crystal; space group; system; experiment; functional; remark; result
AuGaSe2; P42/m; -1% biaxial strain in the (110) plane; -; r²SCAN; -; min. optical phonon freq. at Γ (imag. as negative) 43.70 cm⁻¹
ceria (CeO2); Fm-3m; -; thermal conductivity = 14.1 W/(m K) (polycrystal, 95% dense, 295 K); GGA-PBEsol; -; "min. optical phonon freq. at Γ (imag. as negative) 278.8 cm⁻¹; lattice thermal conductivity at 300 K, averaged over x, y and z 15.45 W m⁻¹ K⁻¹; lattice thermal conductivity (κ_xx + κ_yy + κ_zz)/3 at 300 K with one isotope per element 15.48 W m⁻¹ K⁻¹"
orthorhombic Zn2SiO4; Cmmm, No. 65; -; -; SevenNet-0 (machine-learned potential); -; min. optical phonon freq. at Γ (imag. as negative) 80.84 cm⁻¹
triclinic HgLi2Br2I2; P1, No. 1; -; -; GGA-PBEsol; -; "min. optical phonon freq. at Γ (imag. as negative) 31.84 cm⁻¹; relative permittivity ε_r (electronic contribution, averaged over directions) 4.012; long-wavelength index of refraction (isotropic average) 2.003"
orthorhombic PbAu3Ba2; Pmm2, No. 25; -; -; GGA-PBEsol; -; min. optical phonon freq. at Γ (imag. as negative) 35.14 cm⁻¹
tetragonal Zn2Os4HfGe; P4/mmm, No. 123; -; -; HSE; -; min. optical phonon freq. at Γ (imag. as negative) 72.53 cm⁻¹
α-As2Te3; C2/m, No. 12; uniaxially strained by -1.5% along [001]; -; r2SCAN+D3(BJ); -; min. optical phonon freq. at Γ (imag. as negative) 40.33 cm⁻¹
V4AuC2S; P-6m2; -; -; MACE-MPA-0 (machine-learned potential); -; min. optical phonon freq. at Γ (imag. as negative) 61.33 cm⁻¹
orthorhombic SnNi2Zr2; Cmmm, No. 65; -; -; LDA; -; min. optical phonon freq. at Γ (imag. as negative) 93.39 cm⁻¹
cubic GaCoOsHf; F-43m, No. 216; -; -; LDA; -; min. optical phonon freq. at Γ (imag. as negative) 184.3 cm⁻¹
monoclinic Ti2V2CN; Pm, No. 6; -; -; PET-OMat-S (machine-learned potential); -; min. optical phonon freq. at Γ (imag. as negative) 134.7 cm⁻¹
tetragonal Sr3BaS4; P4/mmm, No. 123; -; -; HSE; -; min. optical phonon freq. at Γ (imag. as negative) 54.85 cm⁻¹
TaZrN2; Pmc21; -; -; PET-OMAD-S (machine-learned potential); -; min. optical phonon freq. at Γ (imag. as negative) 66.22 cm⁻¹
tetragonal HgCd2MgTe4; P-42m, No. 111; -; -; SG4; -; min. optical phonon freq. at Γ (imag. as negative) 20.35 cm⁻¹
hexagonal CuVSe2; P63mc, No. 186; -; -; GGA-PBEsol; -; min. optical phonon freq. at Γ (imag. as negative) 45.93 cm⁻¹
tetragonal Ta3ZrSi4Te4; I4mm, No. 107; (001) in-plane biaxial strain of -1.2%; -; rVV10; -; min. optical phonon freq. at Γ (imag. as negative) 68.09 cm⁻¹
monoclinic Pb3S2BrCl; Cm, No. 8; -; -; HSE; -; min. optical phonon freq. at Γ (imag. as negative) 33.41 cm⁻¹
rhombohedral Pt3Ba; R-3m, No. 166; -; -; HSE12; -; min. optical phonon freq. at Γ (imag. as negative) 16.24 cm⁻¹
rhombohedral GaIn3Se4; R3m, No. 160; (0001) in-plane biaxial strain of -1.5%; -; rVV10; -; min. optical phonon freq. at Γ (imag. as negative) 17.90 cm⁻¹
orthorhombic Li3NaK8As4; Imm2, No. 44; -; -; PET-MAD-S 1.6 (machine-learned potential); -; min. optical phonon freq. at Γ (imag. as negative) 53.27 cm⁻¹
monoclinic Ca5SrS6; C2/m, No. 12; -; -; GGA-PBEsol; -; "min. optical phonon freq. at Γ (imag. as negative) 124.5 cm⁻¹; relative permittivity ε_r (electronic contribution, averaged over directions) 5.148; lattice thermal conductivity at 300 K, averaged over x, y and z 9.549 W m⁻¹ K⁻¹; lattice thermal conductivity (κ_xx + κ_yy + κ_zz)/3 at 300 K with one isotope per element 9.802 W m⁻¹ K⁻¹; long-wavelength index of refraction (isotropic average) 2.269"
hexagonal V3WS8; P-6m2, No. 187; -; -; HSE06+D3(BJ); -; min. optical phonon freq. at Γ (imag. as negative) 25.53 cm⁻¹
scheelite-type LuVO4; I41/a; -; -; r2SCAN+D3(BJ)-ATM; -; "min. optical phonon freq. at Γ (imag. as negative) 115.2 cm⁻¹; relative permittivity ε_r (electronic contribution, averaged over directions) 4.862; long-wavelength index of refraction (isotropic average) 2.205; birefringence n_∥ − n_⊥ relative to the optic axis -0.115"
Ta3Hg; Pm-3n; -; -; SevenNet-l3i5 (machine-learned potential); -; min. optical phonon freq. at Γ (imag. as negative) -43.29 cm⁻¹
orthorhombic Pt2W; Immm, No. 71; uniaxially strained by -2.25% along [100]; -; BLYP; -; min. optical phonon freq. at Γ (imag. as negative) 92.51 cm⁻¹
cubic Pd7Ti; Fm-3m, No. 225; -; -; SevenNet-l3i5 (machine-learned potential); -; min. optical phonon freq. at Γ (imag. as negative) -91.34 cm⁻¹
trigonal Ga4PSb3; P3m1, No. 156; -; -; GGA-PBEsol; -; min. optical phonon freq. at Γ (imag. as negative) 36.38 cm⁻¹
cubic SnLi3; Fm-3m, No. 225; 3 GPa; -; LDA; -; min. optical phonon freq. at Γ (imag. as negative) 248.7 cm⁻¹
tetragonal FeMnSe2; P-4m2, No. 115; lattice parameters set to MnFeS2 values; -; rVV10; doubtful; min. optical phonon freq. at Γ (imag. as negative) 116.7 cm⁻¹
orthorhombic Cu2Cr; Pnma, No. 62; -; -; MACE-MPA-0 (machine-learned potential); not the ground state; min. optical phonon freq. at Γ (imag. as negative) 84.23 cm⁻¹
cubic GaAuScLi; F-43m, No. 216; -; -; GGA-PBEsol; -; "min. optical phonon freq. at Γ (imag. as negative) 144.2 cm⁻¹; relative permittivity ε_r (electronic contribution, averaged over directions) 20.32; lattice thermal conductivity at 300 K, averaged over x, y and z 6.476 W m⁻¹ K⁻¹; lattice thermal conductivity (κ_xx + κ_yy + κ_zz)/3 at 300 K with one isotope per element 6.530 W m⁻¹ K⁻¹; long-wavelength index of refraction (isotropic average) 4.508; birefringence n_∥ − n_⊥ relative to the optic axis 0.000"
Ta2NbWC3; R3m; -; -; PET-OMat-S (machine-learned potential); -; min. optical phonon freq. at Γ (imag. as negative) 50.65 cm⁻¹